We ran DFT (r2SCAN) on calcium metavanadate (space group C2/m, monoclinic) (+1% uniaxial strain along [001]) and found that its unit cell dimension b is 3.628 angstrom, its c-axis lattice parameter is 7.203 angstrom, its mass density is 3.083 g/cm^3, its nearest-neighbor distance averaged over all atoms is 1.775 angstrom, its shortest O–X distance (X in the first shell) is 1.621 angstrom and its longest O–neighbour distance in the first coordination sphere is 1.992 angstrom. Experiment gives CaV2O6 (C2/m) a = 10.063, b = 3.674, c = 7.04 Å (powder, synchrotron X-ray diffraction, on the paper's own axes).